Calculated properties

r2SCAN meta-GGA gives MgTi2Ir5B2 (space group P4/mbm) a V_zz(Mg) of -0.02 ×10²¹ V/m², a V_zz(Ti) of -3.16 ×10²¹ V/m², a η_Q(Ti) of 0.76, an absolute value of the nuclear quadrupole coupling constant of titanium of 18.9 MHz, a frequency of the uppermost Ti NQR line of 3.79 MHz and a V_zz(B) of 0.37 ×10²¹ V/m². HSE06 hybrid DFT predicts that substitutional Al on the Si site in ZnSiAsP (space group I212121) has a (0/-) level relative to the valence band maximum of 0.04 eV and a (0/-) level's depth below the conduction band minimum of 1.78 eV. evGW0@r2SCAN gives TaRuAs (space group F-43m) (+3% biaxial strain parallel to (111)) a computed E_g (direct) of 0.996 eV. r2SCAN meta-GGA gives Zn3WN4 (space group I-42m) (remark: signs depend on the cell's orientation) a piezoelectric tensor component e14 of -0.31 C/m2 and a piezoelectric tensor component e36 of -0.38 C/m2. r2SCAN+rVV10 predicts that La2CoN (space group Immm) has a heat of formation of -0.7 eV atom⁻¹. r2SCAN+DMFT at 600 K with U = 6 eV gives nickel(II) orthosilicate (space group Fd-3m) (u: 6.0, double counting: following, bands: r2scan, kelvin: 600) a smaller of the magnetic-ion shares of the valence and conduction band edge states in DMFT, taken as 0 when no gap exists or a wide band sets it of 57 %. r2SCAN meta-GGA predicts that ZnCr2Se2S2 (space group F-43m) has a Zn root mean square displacement (1D RMSD) at 0 K of 0.045 Å, a Cr root mean square displacement (1D RMSD) at 0 K of 0.042 Å, a Se root mean square displacement (1D RMSD) at 0 K of 0.039 Å and a S root mean square displacement (1D RMSD) at 0 K of 0.048 Å. HSE06 with spin–orbit coupling gives Sr4BiNTe (space group I4mm) an undoped a-axis Seebeck coefficient at 600 K of -158 μV/K, an undoped a-axis Seebeck coefficient at 900 K of -130 μV/K and a Seebeck coefficient S_c of the undoped material at 600 K of -85 μV/K. HSE06 hybrid DFT predicts that substitutional Cl on the O site in amorphous Hf33.33O66.67 (at.%) (site-averaged) (remark: this method failed its lab check; a learned potential made the glass; the carrier often lies away from the defect) has a (+/0) level relative to the valence band maximum of 4.70 eV, a (+/0) level's depth below the conduction band minimum of 0.92 eV, a (0/-) level relative to the valence band maximum of 4.67 eV, a (0/-) level's depth below the conduction band minimum of 0.95 eV, a (+/-) level relative to the valence band maximum of 4.68 eV and a (+/-) level's depth below the conduction band minimum of 0.94 eV. r2SCAN+rVV10 predicts that Rb2AuBr7 (space group I4/mmm) has a formation energy relative to the convex hull of 38 meV atom⁻¹, a crystal binding energy relative to isolated atoms of 2.49 eV atom⁻¹, a ρ of 4.40 g/cm^3 and a formation enthalpy with spin-orbit coupling of -0.903 eV atom⁻¹. AM05 predicts that parawollastonite-type cadmium metasilicate has a computed electronic band gap of 2.7 eV. In the lab, it shows a band gap of 5.1 eV (powder, 10 K, synchrotron UV-VUV luminescence excitation edge). r2SCAN+rVV10 gives Rb2CaCd2S4 (space group C2/m) a formation energy relative to the convex hull of 16 meV atom⁻¹, a crystal binding energy relative to isolated atoms of 3.48 eV atom⁻¹ and a ρ of 3.88 g/cm^3. DFT (PBEsol) predicts that Hg2Zn5S7 (space group I-4m2) (-1% biaxial strain parallel to (001)) has a V/N of 21 Å³ per atom. r2SCAN+rVV10 predicts that amorphous Ge40Te43S17 (remark: a learned potential made the glass; this method failed its lab check; its conductivities tend to be low) has an Allen–Feldman thermal conductivity κ_AF at 300 K of 0.149 W/m·K and a thermal diffusivity at 300 K of 0.115 mm²/s. r2SCAN meta-GGA gives ordered Hf0.75Ti0.25O2 (space group P-1) a computed electronic band gap of 3.3 eV. r2SCAN+rVV10 gives I4/mmm Pt2Si(101) on Fm-3m BaF2(110), fit 2 (remark: this method failed a lab check: work of separation) an interface separation energy of 0.456 J m-2.